crystal  symmetry  system  experiment  theory  remark  result
TiNb₂O₇  Cm, No. 8  -  -  r²SCAN  -  average volume per atom 13 Å3/atom
ordered BaSn₀.₅Ge₁.₅  Fmmm, No. 69  -  -  r²SCAN  -  number of 5p electrons per barium atom in filled states 6.0; occupied Ba 5p band centre relative to EF -13.83 eV; number of 5s electrons per tin atom in filled states 1.6; occupied Sn 5s band centre relative to EF -7.07 eV; number of 5p electrons per tin atom in filled states 3.1; occupied Sn 5p band centre relative to EF -2.35 eV
PbSe2  I4/mcm  +1.5% uniaxial strain along [100]  unstrained PbSe2 (I4/mcm): a = 6.427, c = 7.703 Å (powder X-ray diffraction)  r²SCAN  -  unit-cell parameter c 7.794 Å; density 7.391 g cm⁻³; nearest-neighbor distance averaged over all atoms 2.646 Å; smallest first-neighbour distance of selenium 2.378 Å; maximum distance from Se to its first-shell neighbors 2.378 Å; average transverse strain -0.621 %
LiCrSnF₆  P312, No. 149  -  -  r²SCAN+U  -  electron effective mass mn* (density of states) 1.8 m_0; effective density of states at the conduction band edge at room temperature 6.3e+19 cm⁻³; energy offset of the next same-spin conduction band 0.54 eV; spin splitting between the conduction band edges 0.93 eV; effective mass of holes 2.1 m_0; effective hole mass for density of states calculations 2.2 m_0
wurtzite AlN  P63mc  B on Al's site next to Hf on Al's site  -  HSE06  -  E_bind (EF at the VBM, positive = bound) -0.18 eV; E_bind (EF at midgap, positive = bound) 0.17 eV; E_bind (EF at the CBM, positive = bound) 0.81 eV; E_bind (neutral defects, positive = bound) 0.42 eV
CuMnSeS  R3m, No. 160  -  -  r²SCAN  -  magnetization M 0.0 μ_B/atom
Sr₃Ag₂Fe₂O₅S₂  I4/mmm, No. 139  -  -  r²SCAN  -  effective mass of electrons 22.00 m_0
C₆H₄BaN₂O₅  P1̄, No. 2  -  -  r²SCAN+rVV10  -  mean Ba Bader volume 23.7 Å3; mean C Bader volume 9.0 Å3; mean O Bader volume 15.5 Å3; mean N Bader volume 10.5 Å3; mean H Bader volume 6.0 Å3
MgMoO₄  Cmcm, No. 63  -  -  r²SCAN  -  mean on-site force constant Φii of Mg 141 N/m; mean on-site force constant Φii of Mo 986 N/m; mean on-site force constant Φii of O 274 N/m
LiVF₄  P2₁/c, No. 14  -  -  HSE06  -  calculated energy gap 3.6 eV
Li₂Np₂VS₆  C2/m, No. 12  -  -  r²SCAN  -  conduction-band effective mass along b 6.6 m_0; effective mass of electrons at an angle of 2° to the crystallographic a axis 7.6 m_0
Li₂NiW₂O₈  P1̄, No. 2  -  -  r²SCAN+U  -  magnetization M 0.0 μ_B/atom
GeO₂  C2/m, No. 12  +1% uniaxial strain along [001], other dimensions held  -  PBEsol  -  effective mass of electrons 0.53 m_0
MgRh2P  Cmcm  -  -  r²SCAN  -  plasma frequency 4.01 eV; root mean square (RMS) electron velocity on the Fermi surface 4.78 ×10⁵ m/s; product of resistivity and mean free path 16.1 ×10⁻¹⁶ Ω m²; plasma frequency along the direction where it is lowest 2.99 eV; highest plasma frequency ωp in any direction 4.75 eV; resistivity scaling figure of merit ρλ for the best axis 11.7 ×10⁻¹⁶ Ω m²
Rb₂LiBiF₆  Fm3̄m, No. 225  -  -  r²SCAN  -  formation enthalpy -2.9 eV atom⁻¹
Fr₂KAt₃  P3̄m1, No. 164  -  -  r²SCAN with spin–orbit coupling  -  spin splitting ΔEVB 0.00 meV; valence-band spin-splitting strength αv 0.00 eV Å; conduction band spin-splitting energy 0.00 meV; conduction-band spin-splitting coefficient α 0.00 eV Å
A-type Y₂O₃  P3̄m1, No. 164  -  Y2O3 (C-type cubic bixbyite, Ia-3): bulk modulus = 147 GPa (powder, high-pressure XRD)  sX-LDA  -  K0 175 GPa
Rh₂SiSb  P2₁/m, No. 11  -  -  r²SCAN  -  ε1 at 633 nm 10; Im(ε) at 633 nm 20
BaCa₂MgSi₂O₈  P3̄, No. 147  V_{O} center, site 6g at 0.12 0.35 0.68  -  HSE06  further charges may be stable  E(2+/0) - E_VBM 3.53 eV; E_CBM - E(2+/0) 3.40 eV; E(0/2-) - E_VBM 6.62 eV; E_CBM - E(0/2-) 0.32 eV
Ga₃BP₄  P4̄m2, No. 115  +0.75% biaxial strain in the (001) plane  -  HSE06  -  a 3.696 Å; unit-cell parameter c 10.63 Å; density 3.933 g cm⁻³; nearest-neighbor distance averaged over all atoms 2.252 Å; smallest first-neighbour distance of gallium 2.326 Å; maximum distance from Ga to its first-shell neighbors 2.338 Å
α-GaN  -  O_{N}–S_{N} pair  -  r²SCAN  -  E_bind ((O_{N}–S_{N})•• from O_{N}• + S_{N}•, positive = bound) -0.43 eV
SmBi₂O₄I  P4/mmm, No. 123  at 600 K  -  r²SCAN  -  50% thermal conductivity accumulation frequency at 100 nm grain size 70 cm⁻¹; 90% thermal conductivity accumulation frequency at 100 nm grain size 312 cm⁻¹
ordered SnTe₀.₅Se₀.₅  R3m, No. 160  -  -  r²SCAN+rVV10  -  occupied Te 5p band centre relative to EF -3.13 eV; number of 4p electrons per selenium atom in filled states 4.4; occupied Se 4p band centre relative to EF -3.80 eV
K₂SmP₂S₇  C2, No. 5  at 300 K  -  r²SCAN+rVV10  -  lattice thermal conductivity along the a axis 0.72 W m-1 K-1; lattice contribution to the b-axis thermal conductivity 0.64 W m-1 K-1; c-axis phonon thermal conductivity kph 0.41 W m-1 K-1
NaH  Fm-3m  -  -  HSE06  -  calculated energy gap 4.8 eV
LaLuH₂O₂S₂  Pm, No. 6  -  -  HSE06  -  density 5.155 g cm⁻³; nearest-neighbor distance averaged over all atoms 1.764 Å; a 5.533 Å; b lattice parameter 4.013 Å; unit-cell parameter c 6.525 Å; angle between the a and c axes of the conventional cell 113.6 °
BaAuAs  P63/mmc  -  -  r²SCAN+rVV10  -  shear elastic modulus 36.3 GPa; elastic modulus 91.0 GPa; Poisson's coefficient ν 0.25; density 8.38 g cm⁻³; bulk modulus 58.8 GPa; A^U 0.23
Na₂Te₂O₅  C2/c, No. 15  Sb_{Te} center, site 8f at 0.19 0.41 0.45  -  r²SCAN with HSE06 band edges  -  E(0/1-) - E_VBM 1.47 eV; E_CBM - E(0/1-) 2.62 eV
ordered Cd₀.₈Hg₀.₂S₀.₂Se₀.₈  R3m, No. 160  +1.6% biaxial strain in the (0001) plane, other dimensions held  -  r²SCAN  -  lowest zone-center optical phonon frequency (negative if imaginary) 20.55 cm⁻¹
Co2B2O5  P-1  at 300 K  -  r²SCAN+U  -  lattice thermal conductivity along the a axis 6.5 W m-1 K-1; lattice contribution to the b-axis thermal conductivity 5.3 W m-1 K-1; c-axis phonon thermal conductivity kph 5.6 W m-1 K-1
Ni₂SbTe  P6̄m2, No. 187  -  -  r²SCAN  -  Fermi-level density of states 0.59 per eV per atom
Ba₂AgF₆  Cmce, No. 64  -  -  r²SCAN  -  average volume per atom 16 Å3/atom